Calculated properties

## C₁₀H₁₅N₅O₂ in P1̄
r²SCAN+rVV10 results
energy above the convex hull: 224 meV atom⁻¹
E_coh: 4.60 eV/atom
crystal density: 1.45 g cm⁻³

## La₃YZr₄O₁₄ in R3̄m
r2SCAN results
energy above the convex hull: 16 meV atom⁻¹
E_coh: 7.36 eV/atom
crystal density: 5.87 g cm⁻³

## BaZrSi₂O₇ in P2₁/c
r2SCAN results
energy above the convex hull: 0.0 meV atom⁻¹
E_coh: 6.70 eV/atom
crystal density: 4.26 g cm⁻³

## Tl-2212 (Tl₂Ba₂CaCu₂O₈)
r²SCAN+U results
energy above the convex hull: 2 meV atom⁻¹
crystal density: 7.28 g cm⁻³
formation energy with SOC: -1.764 eV/atom
experiment: density = 7.46 g/cm³ (2212, theoretical density of ideal crystal)

## GaZrBr₅ in C2/c
r²SCAN+rVV10 results
energy above the convex hull: 101 meV atom⁻¹
E_coh: 3.55 eV/atom
crystal density: 3.63 g cm⁻³

## CuN₄S₄Cl₂ in Pnma
r²SCAN+rVV10 results
energy above the convex hull: 410 meV atom⁻¹
E_coh: 3.30 eV/atom
crystal density: 2.66 g cm⁻³

## In₃UBr₂Cl₆ in C2/m
r²SCAN+U results
energy above the convex hull: 96 meV atom⁻¹
crystal density: 4.09 g cm⁻³

## LaMg₂TaN₄ in Pmn2₁
r2SCAN results
energy above the convex hull: 15 meV atom⁻¹
E_coh: 5.67 eV/atom
crystal density: 5.87 g cm⁻³
formation energy with SOC: -1.360 eV/atom

## CaAl2Si2-type BaMg2As2 in P-3m1
r²SCAN+rVV10 results
energy above the convex hull: 0.0 meV atom⁻¹
E_coh: 3.55 eV/atom
crystal density: 4.17 g cm⁻³

## C13H14N2O in P-1
r²SCAN+rVV10 results
energy above the convex hull: 156 meV atom⁻¹
E_coh: 4.96 eV/atom
crystal density: 1.37 g cm⁻³

## KCrV₂O₇ in P2/c
r²SCAN+U results
energy above the convex hull: 2 meV atom⁻¹
crystal density: 3.84 g cm⁻³

## Tl₂PuO₂F₄ in C2/m
r2SCAN results
energy above the convex hull: 29 meV atom⁻¹
E_coh: 4.41 eV/atom
crystal density: 7.95 g cm⁻³
formation energy with SOC: -2.559 eV/atom

## TiNiSi in F-43m
r2SCAN results
energy above the convex hull: 47 meV atom⁻¹
E_coh: 5.49 eV/atom
crystal density: 5.26 g cm⁻³

## PuHO in P4/nmm
r2SCAN results
energy above the convex hull: 29 meV atom⁻¹
E_coh: 4.99 eV/atom
crystal density: 10.28 g cm⁻³
formation energy with SOC: -2.181 eV/atom

## LaB₂O₄Cl in P1̄
r2SCAN results
energy above the convex hull: 0.0 meV atom⁻¹
E_coh: 6.58 eV/atom
crystal density: 3.98 g cm⁻³

## Tl₂Dy₂ZrSe₆ in C2/m
r²SCAN+rVV10 results
remark: 4f levels left out
energy above the convex hull: 18 meV atom⁻¹
crystal density: 6.67 g cm⁻³
formation energy with SOC: -1.554 eV/atom

## SrFe₃(P₂O₇)₂ in P2₁/c
r²SCAN+U results
energy above the convex hull: 0.0 meV atom⁻¹
crystal density: 3.83 g cm⁻³

## Cs2PuCl6 in P-3m1
r²SCAN+rVV10 results
energy above the convex hull: 0.0 meV atom⁻¹
E_coh: 3.81 eV/atom
crystal density: 4.24 g cm⁻³
formation energy with SOC: -2.368 eV/atom
experiment: formation enthalpy = -1982 kJ/mol, or -2.282 eV/atom (298.15 K, selected value of the NEA critical review)

## ordered Na₀.₅Li₀.₅TlCl₄ in I4̄
r²SCAN+rVV10 results
energy above the convex hull: 37 meV atom⁻¹
E_coh: 2.80 eV/atom
crystal density: 3.97 g cm⁻³
formation energy with SOC: -1.290 eV/atom

## C₁₉H₁₅NO₄ in P1̄
r²SCAN+rVV10 results
energy above the convex hull: 194 meV atom⁻¹
E_coh: 5.28 eV/atom
crystal density: 1.53 g cm⁻³

## SrIn₂F₆ in C2/c
r2SCAN results
energy above the convex hull: 91 meV atom⁻¹
E_coh: 4.33 eV/atom
crystal density: 3.91 g cm⁻³

## Zn2PdCl6 in C2/c
r²SCAN+rVV10 results
energy above the convex hull: 50 meV atom⁻¹
E_coh: 2.88 eV/atom
crystal density: 3.52 g cm⁻³

## K₆CdO₄ in P6₃mc
r2SCAN results
energy above the convex hull: 0.0 meV atom⁻¹
E_coh: 2.86 eV/atom
crystal density: 3.18 g cm⁻³

## Rb₅Pa₃Te₈ in R3̄m
r²SCAN+rVV10 results
energy above the convex hull: 40 meV atom⁻¹
E_coh: 3.99 eV/atom
crystal density: 5.55 g cm⁻³
formation energy with SOC: -1.185 eV/atom

## YPdScSe₃ in Cmcm
r2SCAN results
energy above the convex hull: 106 meV atom⁻¹
E_coh: 4.94 eV/atom
crystal density: 6.28 g cm⁻³

## Ag₂InBSe₄ in I4̄
r2SCAN results
energy above the convex hull: 32 meV atom⁻¹
E_coh: 3.38 eV/atom
crystal density: 5.81 g cm⁻³

## Rb2KTcO4 in I-4
r2SCAN results
energy above the convex hull: 21 meV atom⁻¹
E_coh: 4.19 eV/atom
crystal density: 3.84 g cm⁻³

## CsErGeTe₃ in P2₁/m
r²SCAN+rVV10 results
remark: 4f levels left out
energy above the convex hull: 6 meV atom⁻¹
crystal density: 5.55 g cm⁻³
formation energy with SOC: -1.099 eV/atom

## YIn₂GaI₆ in R3
r²SCAN+rVV10 results
energy above the convex hull: 81 meV atom⁻¹
E_coh: 3.00 eV/atom
crystal density: 4.53 g cm⁻³
formation energy with SOC: -0.843 eV/atom

## Na₃Ga₂RhO₆ in C2/m
r2SCAN results
energy above the convex hull: 0.0 meV atom⁻¹
E_coh: 4.44 eV/atom
crystal density: 5.43 g cm⁻³

## NH₄Sb₄F₁₃ in I4̄
r2SCAN results
energy above the convex hull: 0.0 meV atom⁻¹
E_coh: 3.71 eV/atom
crystal density: 4.23 g cm⁻³
formation energy with SOC: -2.079 eV/atom

## PbCdIn₂Br₆ in P4mm
r²SCAN+rVV10 results
energy above the convex hull: 105 meV atom⁻¹
E_coh: 2.69 eV/atom
crystal density: 4.69 g cm⁻³
formation energy with SOC: -0.794 eV/atom